DFT results

Task: estimate the PET-OMat, anharmonic (SCPH), at 300 K, on a structure that the potential relaxed and DFT didn't result for FeO [No. 225] (temperature: 300).
Answer: volume at 300 K from SCPH with a machine-learned potential 10.81 Å³/atom and vibrational entropy at 300 K by SCPH in a learned potential 48.8 J/(mol K)
In the lab, it shows a volume of 10.12 Å³/atom (298 K, diffraction) and a standard entropy of 60.75 J/(mol K) (wustite, 298 K).

Task: estimate the PET-OMAD, anharmonic (SCPH), at 300 K, on a structure that the potential relaxed and DFT didn't result for TlGaSe2 [No. 140] (temperature: 300).
Answer: volume at 300 K from SCPH with a machine-learned potential 25.99 Å³/atom and vibrational entropy at 300 K by SCPH in a learned potential 184.0 J/(mol K)
In the lab, it shows a volume of 26.01 Å³/atom (diffraction).

Task: estimate the PET-OMAD, anharmonic (SCPH), at 300 K, on a structure that the potential relaxed and DFT didn't result for Ag2Mg7Cd4I18Br6 [P312] (temperature: 300).
Answer: volume at 300 K from SCPH with a machine-learned potential 32.57 Å³/atom and vibrational entropy at 300 K by SCPH in a learned potential 1769 J/(mol K)

Q: What does PET-OMAD, anharmonic (SCPH), at 300 K, on a structure that the potential relaxed and DFT didn't give for Cs2Sb3Te6 [C2/m] (temperature: 300)?
A: The volume at 300 K from SCPH with a machine-learned potential is 40.81 Å³/atom and the vibrational entropy at 300 K by SCPH in a learned potential is 585 J/(mol K).

Task: estimate the PET-MAD, anharmonic (SCPH), at 300 K, on a structure that the potential relaxed and DFT didn't result for Li2SrGeS4 [No. 121] (temperature: 300).
Answer: volume at 300 K from SCPH with a machine-learned potential 21.37 Å³/atom and vibrational entropy at 300 K by SCPH in a learned potential 221.6 J/(mol K)
Measurements on it find a volume of 20.73 Å³/atom (293 K, diffraction).

Task: estimate the PET-MAD, anharmonic (SCPH), at 300 K, on a structure that the potential relaxed and DFT didn't result for cubic perovskite BaZrO3 (temperature: 300).
Answer: volume at 300 K from SCPH with a machine-learned potential 14.97 Å³/atom and vibrational entropy at 300 K by SCPH in a learned potential 124.5 J/(mol K)
As measured, it has a volume of 14.73 Å³/atom (diffraction) and a standard entropy of 29.8 cal/(mol K) (298 K).

Q: What does PET-OMat, anharmonic (SCPH), at 300 K, on a structure that the potential relaxed and DFT didn't give for chalcopyrite CuGaS2 (temperature: 300)?
A: The volume at 300 K from SCPH with a machine-learned potential is 19.32 Å³/atom and the vibrational entropy at 300 K by SCPH in a learned potential is 122.4 J/(mol K).
When it is measured, the volume is 18.75 Å³/atom (diffraction).

Task: estimate the PET-OMAD, anharmonic (SCPH), at 300 K, on a structure that the potential relaxed and DFT didn't result for BaPb6Sn2 [P4/mmm] (temperature: 300).
Answer: volume at 300 K from SCPH with a machine-learned potential 32.66 Å³/atom and vibrational entropy at 300 K by SCPH in a learned potential 536.4 J/(mol K)

Q: What does PET-OMAD, anharmonic (SCPH), at 300 K, on a structure that the potential relaxed and DFT didn't give for Sr5As4 [No. 64] (temperature: 300)?
A: The volume at 300 K from SCPH with a machine-learned potential is 29.44 Å³/atom and the vibrational entropy at 300 K by SCPH in a learned potential is 376.2 J/(mol K).

Task: estimate the PET-OMAD, anharmonic (SCPH), at 300 K, on a structure that the potential relaxed and DFT didn't result for WMoB [No. 69] (temperature: 300).
Answer: volume at 300 K from SCPH with a machine-learned potential 12.14 Å³/atom and vibrational entropy at 300 K by SCPH in a learned potential 72.9 J/(mol K)

Task: estimate the PET-MAD, anharmonic (SCPH), at 300 K, on a structure that the potential relaxed and DFT didn't result for BaPd2InSn [No. 129] (temperature: 300).
Answer: volume at 300 K from SCPH with a machine-learned potential 24.92 Å³/atom and vibrational entropy at 300 K by SCPH in a learned potential 229.5 J/(mol K)

Q: What does PET-MAD, anharmonic (SCPH), at 300 K, on a structure that the potential relaxed and DFT didn't give for Bi2Ti2O7 [No. 4] (temperature: 300)?
A: The volume at 300 K from SCPH with a machine-learned potential is 12.88 Å³/atom and the vibrational entropy at 300 K by SCPH in a learned potential is 248 J/(mol K).